Simulation summary

PET-OMAD-S (machine-learned potential) predicts that a freestanding sheet of GeSe2Sn has a lowest zone-center optical phonon frequency (negative if imaginary) of 59.36 cm⁻¹. Experiment gives unstrained CaO4S (anhydrite, Cmcm) an electronic permittivity of 2.5 (polycrystal, at optical frequencies), a refractive index of 1.575 (at 589 nm, single listed index) and a size of the birefringence of 0.044 (single crystal, average value for the natural mineral). RPBE predicts that cubic CaO4S [F-43m] (uniaxial [111] strain of +2%, laterally clamped) has a lowest zone-center optical phonon frequency (negative if imaginary) of 26.54 cm⁻¹, a relative permittivity ε_r (electronic contribution, averaged over directions) of 1.818, an isotropically averaged refractive index n(λ → ∞) of 1.348 and a n_e − n_o of 0.002. SevenNet-l3i5 (machine-learned potential) predicts that alpha-Ti [P63/mmc] has a lowest zone-center optical phonon frequency (negative if imaginary) of 89.28 cm⁻¹. PBEsol predicts that trigonal C2Mo2NTa [P-3m1] has a lowest zone-center optical phonon frequency (negative if imaginary) of 94.72 cm⁻¹. PBE+D3(BJ) predicts that orthorhombic P [Cmce] (under biaxial strain of +0.5% in the (010) plane) has a lowest zone-center optical phonon frequency (negative if imaginary) of 89.74 cm⁻¹. PET-OMat-S (machine-learned potential) predicts that hexagonal InGaO3 [P63/mmc] (+0.8% uniaxial strain along [0001]) has a lowest zone-center optical phonon frequency (negative if imaginary) of 80.54 cm⁻¹, a direction-averaged lattice contribution to the thermal conductivity at 300 K of 16.40 W/(m K), a κ_L (⊥ c, 300 K) of 18.07 W/(m K), a lattice thermal conductivity κ_L along c at 300 K of 13.07 W/(m K) and a mean phonon thermal conductivity κ_ph at 300 K, excluding phonon-isotope scattering of 16.47 W/(m K). PET-MAD-S 1.6 (machine-learned potential) gives trigonal AlCu2Pt [P-3m1] a lowest zone-center optical phonon frequency (negative if imaginary) of 78.20 cm⁻¹. PBEsol predicts that cubic Au3Pb [Pm-3m] has a lowest zone-center optical phonon frequency (negative if imaginary) of 49.39 cm⁻¹. PBEsol predicts that cubic Li2NaSb [Fm-3m] has a lowest zone-center optical phonon frequency (negative if imaginary) of 140.1 cm⁻¹, a direction-averaged lattice contribution to the thermal conductivity at 300 K of 3.601 W/(m K) and a mean phonon thermal conductivity κ_ph at 300 K, excluding phonon-isotope scattering of 3.695 W/(m K). PBEsol gives trigonal Hg3S2Se [P3m1] a lowest zone-center optical phonon frequency (negative if imaginary) of 20.79 cm⁻¹. PBEsol predicts that antifluorite Li2O has a lowest zone-center optical phonon frequency (negative if imaginary) of 444.7 cm⁻¹. LDA predicts that AlWMoNi [F-43m] has a lowest zone-center optical phonon frequency (negative if imaginary) of 159.6 cm⁻¹. PBE gives corundum-type In2S3 a lowest zone-center optical phonon frequency (negative if imaginary) of 58.88 cm⁻¹. PET-MAD-S 1.6+D3(BJ) (machine-learned potential) predicts that trigonal AlBNP [P3m1] (uniaxial [1-100] strain of -1.5%, laterally clamped) has a lowest zone-center optical phonon frequency (negative if imaginary) of 196.0 cm⁻¹. In the lab, unstrained As2Ru (Pnnm) shows a thermal conductivity of 16 W/(m K) (polycrystal, 295 K, laser flash). PET-MAD-S 1.6 (machine-learned potential) predicts that marcasite-type As2Ru [Pnnm] (under biaxial strain of +2% in the (001) plane) has a lowest zone-center optical phonon frequency (negative if imaginary) of 126.2 cm⁻¹, a direction-averaged lattice contribution to the thermal conductivity at 300 K of 28.08 W/(m K) and a mean phonon thermal conductivity κ_ph at 300 K, excluding phonon-isotope scattering of 31.13 W/(m K). PET-OMat-S (machine-learned potential) gives cubic OsRe3 [Pm-3n] a lowest zone-center optical phonon frequency (negative if imaginary) of 71.30 cm⁻¹. r2SCAN predicts that rhombohedral FO3Rb [R3m] has a lowest zone-center optical phonon frequency (negative if imaginary) of -154.9 cm⁻¹. r2SCAN predicts that hcp Cd [P63/mmc] (remark: doubtful: it relaxed to a cell whose proportions differ from the given one's by over 8%) has a lowest zone-center optical phonon frequency (negative if imaginary) of 35.73 cm⁻¹. LDA predicts that tetragonal AlNi [P4/mmm] (using the TiAl cell parameters) has a lowest zone-center optical phonon frequency (negative if imaginary) of 28.51 cm⁻¹. PET-OMAD-S (machine-learned potential) predicts that zincblende BeS [F-43m] ([111] axis strained uniaxially by +3%) has a lowest zone-center optical phonon frequency (negative if imaginary) of 540.6 cm⁻¹. PBEsol gives cubic K2SiF6 [Fm-3m] (at 3 GPa) a lowest zone-center optical phonon frequency (negative if imaginary) of 91.82 cm⁻¹, a direction-averaged lattice contribution to the thermal conductivity at 300 K of 2.115 W/(m K) and a mean phonon thermal conductivity κ_ph at 300 K, excluding phonon-isotope scattering of 2.122 W/(m K). PBEsol predicts that IrCuAl2 [P4/mmm] (on the lattice of NiCuAl2) has a lowest zone-center optical phonon frequency (negative if imaginary) of 142.5 cm⁻¹. RPBE gives BaMg4 [I4/mmm] a lowest zone-center optical phonon frequency (negative if imaginary) of 78.77 cm⁻¹. PBEsol gives rhombohedral NaO2Tl [R-3m] (pressure: 3 GPa) a lowest zone-center optical phonon frequency (negative if imaginary) of 147.0 cm⁻¹, a direction-averaged lattice contribution to the thermal conductivity at 300 K of 6.503 W/(m K), a κ_L (⊥ c, 300 K) of 7.482 W/(m K), a lattice thermal conductivity κ_L along c at 300 K of 4.543 W/(m K) and a mean phonon thermal conductivity κ_ph at 300 K, excluding phonon-isotope scattering of 6.512 W/(m K).